HSE06+D3(BJ) run on hexagonal GaTe [P63/mmc] finished: theoretical largest energy gap near the Fermi level = 0.565 eV, theoretical highest occupied to lowest unoccupied eigenvalue gap = 0.565 eV; vs observed: GaTe (P63/mmc): smallest direct gap = 1.45 eV (film, optical transmission)
DFT (r2SCAN) run on MgLa₈ [No. 139] (remark: metallic, and in good metals electrons carry most of the heat) finished: B/G = 2.22, v_l = 2.61 km/s, transverse speed of sound = 1.39 km/s, mean acoustic wave velocity = 1.55 km/s, T_D = 140 K, minimum lattice contribution to the thermal conductivity = 0.28 W/(m·K)
optB88-vdW run on Au₅Ti [No. 189] (remark: doubtful: the average over energy may be far from the value at the Fermi level itself, and can even change the other way) finished: N(E) within ~0.2 eV of E_F = 0.732 states/eV per atom
r2SCAN+rVV10 run on AlSBr [No. 29] finished: ΔH_f = -1.26 eV per atom
DFT (r2SCAN) run on Nb₂TaSc₃C₆ [No. 12] finished: reflectivity (450 nm) = 40 %, reflectivity (550 nm) = 46 %, reflectivity (633 nm) = 47 %, reflectivity (650 nm) = 48 %
DFT (r2SCAN) run on corundum (Al₂O₃), interstitial H atom adjacent to a C atom occupying an Al lattice site (Hᵢ–C_Al) (remark: C_Al–H_i(-2) has rearranged away from the named sites) finished: pairing energy (isolated defects minus complex) for C_Al⁻ + Hᵢ⁻ -> (C_Al-Hᵢ)²⁻ = 3.77 eV
DFT (r2SCAN) run on Pt₆FeNb [No. 123] finished: Fe-site μ_spin magnitude (incl. SOC) = 3.58 μ_B
r2SCAN+rVV10 run on C₈H₁₆N₄O₅ [No. 4] finished: d_NN(H–O) = 0.98 Å, d_NN(H–N) = 1.02 Å, d_NN(C–H) = 1.08 Å, d_NN(C–O) = 1.23 Å, d_NN(C–N) = 1.32 Å, nearest-neighbour C–C distance = 1.37 Å
hybrid DFT (HSE06) run on monoclinic AgK₂F₄ finished: theoretical smallest direct band-gap energy E_g,dir = 2.77 eV, theoretical energy gap including spin-orbit interaction = 2.37 eV
r2SCAN+rVV10 run on hexagonal Pt₂Ge(10-10) deposited on orthorhombic Si₂CN₄(100) finished: shortest nearest-neighbor distance across the interface = 1.99 Å, interfacial dipole shift = -0.82 eV
r2SCAN with HSE06 band edges run on V₂O₅ [No. 9], Si atom occupying a vanadium lattice site (Si_V), site 4a at 0 0.13 0 finished: zero-phonon energy for electron capture at a centre of charge 0 = 2.24 eV, relaxation energy for electron capture in charge state 0 = 1.12 eV, average phonon energy for electron capture in charge state 0 = 64 meV, lower limit on the Huang–Rhys factor for electron capture by a center of charge 0 = 17.5, classical electron capture barrier for charge state 0 = 0.28 eV, emission peak energy for radiative electron capture in charge state 0 = 1.12 eV
r2SCAN+rVV10 shifted to the HSE06 gap run on In₂PbNaBr₆ [No. 146] finished: refractive index in the long-wavelength limit = 2.60, electronic part of the relative permittivity (ε_el) = 6.76, n(589 nm) = 2.02, birefringence in the long-wavelength limit = 0.429, birefringence at a wavelength of 589 nm = 0.183, absorption threshold for vertical transitions at α = 1 μm⁻¹ = 0.78 eV
r2SCAN+U run on V₂NbO₆ [No. 1] finished: C45 = 6.0 GPa, C46 = -2.8 GPa, C56 = 9.6 GPa
hybrid DFT (HSE06) run on RbLiPdF6 [P312] finished: theoretical smallest direct band-gap energy E_g,dir = 4.64 eV, theoretical energy gap including spin-orbit interaction = 4.55 eV
r2SCAN+D3(BJ) run on SrBaNCl [No. 160], neutral interstitial O atom (Oᵢ), 28-atom cell, from the pure elements finished: formation energy = -2.76 eV
r2SCAN+rVV10 run on SnAg₂YCl₈ [No. 10], 119Sn Mössbauer effect finished: δ(Sn) relative to CaSnO₃ or SnO₂ = 2.98 mm/s, Mössbauer quadrupole splitting of tin = 0.63 mm/s, Sn-site V_zz = -7.23 ×10²¹ V/m², EFG asymmetry parameter η at the Sn site = 0.56
DFT (r2SCAN) run on Ni₂ThB₂C [No. 139] finished: reflectivity (450 nm) = 49 %, reflectivity (550 nm) = 53 %, reflectivity (633 nm) = 50 %, reflectivity (650 nm) = 49 %
DFT (PBEsol) run on CsCl-type ZnAu finished: V/N = 15.3 Å³ per atom; vs observed: volume = 16.23 Å³/atom (diffraction)
DFT (r2SCAN) run on In₄BiAgS₈ [No. 160] finished: avg. Bader vol. (Ag) = 23.2 Å3, avg. Bader vol. (Bi) = 21.3 Å3, avg. Bader vol. (In) = 16.6 Å3, avg. Bader vol. (S) = 28.1 Å3
r2SCAN+rVV10 run on Pb₂CaSrCl₈ [No. 10] finished: theoretical bandgap energy = 3.91 eV
DFT (PBEsol) run on MoAs [No. 194] finished: V/N = 15.8 Å³ per atom
DFT (r2SCAN) run on ZrCu₄Se₄ [No. 121] finished: compression modulus = 67 GPa
r2SCAN with HSE06 band edges run on beta-Ga2O3 [C2/m], Bi on Ga's site, site 4i at 0.34 0 0.19, in the growth that favours it most (remark: further charges may be stable) finished: midgap formation energy = 1.92 eV
DFT (r2SCAN) run on Ga4Al4AsPSb6 [Cm], at 3 GPa finished: N(E) within ~0.4 eV of E_F = 0.041 states/eV per atom